At the r2SCAN meta-GGA level, Mg4Rh3Ag intermetallic (R-3m) shows a G of 56.2 GPa, an elastic modulus (E) of 145 GPa, a Poisson's ratio (μ) of 0.29, a theoretical density of 6.96 g/cm3, a B of 113 GPa and an A^U of 0.40. At the r2SCAN meta-GGA level, alpha-TiY2O5 shows a G of 71.5 GPa, an elastic modulus (E) of 185 GPa, a Poisson's ratio (μ) of 0.29, a theoretical density of 4.74 g/cm3, a B of 147 GPa and an A^U of 0.22. According to r2SCAN meta-GGA, Rh2IrZn5 intermetallic (I4/mmm) has a G of 72.6 GPa, an elastic modulus (E) of 193 GPa, a Poisson's ratio (μ) of 0.33, a theoretical density of 11.2 g/cm3, a B of 185 GPa and an A^U of 1.8. At the r2SCAN+rVV10 level, GaTi4Hf2CsSi9Te2 (P-4m2) shows a G of 75 GPa and an elastic modulus (E) of 179 GPa. According to r2SCAN meta-GGA, magnesium zinc selenide (MgZn2Se3) (Cc) has a G of 24.5 GPa, an elastic modulus (E) of 64.6 GPa, a Poisson's ratio (μ) of 0.32, a theoretical density of 4.54 g/cm3, a B of 59.3 GPa and an A^U of 0.88. According to r2SCAN meta-GGA, calcium manganese cobalt arsenide (CaMnCoAs2) (Cm) has a G of 24.9 GPa, an elastic modulus (E) of 65.0 GPa, a Poisson's ratio (μ) of 0.31, a theoretical density of 5.02 g/cm3, a B of 55.5 GPa and an A^U of 3.0. According to r2SCAN+rVV10, Tl4PbTe3 (I4/mcm) has a G of 17.9 GPa, an elastic modulus (E) of 45.6 GPa, a Poisson's ratio (μ) of 0.27, a theoretical density of 9.05 g/cm3, a B of 33.1 GPa and an A^U of 0.05. Measurements on it find a density of 9.161 g/cm³ (tetragonal, calculated from measured lattice parameters, X-ray). At the r2SCAN meta-GGA level, Y3Zn2In intermetallic (P4/mmm) shows a G of 36.2 GPa, an elastic modulus (E) of 91.5 GPa, a Poisson's ratio (μ) of 0.26, a theoretical density of 5.94 g/cm3, a B of 64.6 GPa and an A^U of 1.1. According to r2SCAN meta-GGA, HoNi4Cd intermetallic (F-43m) has a G of 70.0 GPa, an elastic modulus (E) of 182 GPa, a Poisson's ratio (μ) of 0.30, a theoretical density of 10.2 g/cm3, a B of 149 GPa and an A^U of 0.11. According to r2SCAN+U, magnesium gallium chromium oxide (MgGaCrO4) (P4122) has a G of 99.7 GPa, an elastic modulus (E) of 256 GPa, a Poisson's ratio (μ) of 0.29, a theoretical density of 4.93 g/cm3, a B of 199 GPa and an A^U of 0.17. According to r2SCAN meta-GGA, Sc4Ag2ZnIn (R-3m) has a G of 33.3 GPa, an elastic modulus (E) of 88.1 GPa, a Poisson's ratio (μ) of 0.32, a theoretical density of 5.90 g/cm3, a B of 82.7 GPa and an A^U of 2.1. According to r2SCAN+U, FeAl2O4 (iron aluminate) (I41/amd) has a G of 86.1 GPa, an elastic modulus (E) of 227 GPa, a Poisson's ratio (μ) of 0.32, a theoretical density of 4.26 g/cm3, a B of 206 GPa and an A^U of 1.1. Experimentally, FeAl2O4 (hercynite spinel, Fd-3m) has a shear modulus of 84 GPa. Experimentally, FeAl2O4 (hercynite, spinel, Fd-3m) has a density of 4.265 g/cm³ (298 K, X-ray diffraction). Experimentally, FeAl2O4 (normal spinel, Fd-3m) has a bulk modulus of 193.9 GPa (literature compression study). Experimentally, FeAl2O4 (spinel, Fd-3m) has a Poisson's ratio of 0.324 (298 K, Hill average from single-crystal constants, ultrasonic pulse). At the r2SCAN meta-GGA level, Ag7Zn2Ga2 intermetallic (Imm2) shows a G of 20.5 GPa, an elastic modulus (E) of 57.4 GPa, a Poisson's ratio (μ) of 0.40, a theoretical density of 9.28 g/cm3, a B of 96.2 GPa and an A^U of 2.9. According to GGA-PBEsol, titanium tantalum carbide (TiTa2C2) (C2/c) has a G of 112 GPa and an elastic modulus (E) of 290 GPa. According to r2SCAN+U+rVV10, potassium vanadium bromide (KV2Br6) (C2/m) has a G of 9.4 GPa, an elastic modulus (E) of 24.3 GPa, a Poisson's ratio (μ) of 0.30, a theoretical density of 3.76 g/cm3, a B of 17.0 GPa and an A^U of 2.2. At the r2SCAN meta-GGA level, magnesium telluride (MgTe7) (C2) shows a G of 7 GPa and an elastic modulus (E) of 19 GPa. At the r2SCAN meta-GGA level, V5Si3B (P63/mcm) shows a G of 155 GPa, an elastic modulus (E) of 376 GPa, a Poisson's ratio (μ) of 0.21, a theoretical density of 5.43 g/cm3, a B of 218 GPa and an A^U of 0.01. At the r2SCAN meta-GGA level, Al2(HPO3)3 (aluminum phosphite) (P63/m) shows a G of 27.9 GPa, an elastic modulus (E) of 67.4 GPa, a Poisson's ratio (μ) of 0.21, a theoretical density of 2.56 g/cm3, a B of 32.2 GPa and an A^U of 3.2. According to r2SCAN+rVV10, C22H36MnN6O12 (P-1) has a G of 8.0 GPa, an elastic modulus (E) of 20.8 GPa, a Poisson's ratio (μ) of 0.30, a theoretical density of 1.60 g/cm3, a B of 15.8 GPa and an A^U of 2.7. According to r2SCAN meta-GGA, gold scandium oxide (AuScO2) (P63/mmc) has a G of 44.1 GPa, an elastic modulus (E) of 121 GPa, a Poisson's ratio (μ) of 0.37, a theoretical density of 8.24 g/cm3, a B of 142 GPa and an A^U of 3.5. According to r2SCAN meta-GGA, MoNiRu (P21/m) has a G of 109 GPa, an elastic modulus (E) of 289 GPa, a Poisson's ratio (μ) of 0.33, a theoretical density of 10.7 g/cm3, a B of 279 GPa and an A^U of 0.18. At the r2SCAN+U level, cesium potassium manganese fluoride (Cs2KMnF6) (I4/mmm) shows a G of 18 GPa and an elastic modulus (E) of 48 GPa. According to r2SCAN meta-GGA, calcium yttrium oxide (CaY2O4) (Fd-3m) has a G of 49 GPa and an elastic modulus (E) of 131 GPa. At the r2SCAN meta-GGA level, Pd12GaBi3 intermetallic (P4/mmm) shows a G of 39.8 GPa, an elastic modulus (E) of 109 GPa, a Poisson's ratio (μ) of 0.38, a theoretical density of 12.4 g/cm3, a B of 148 GPa and an A^U of 0.26.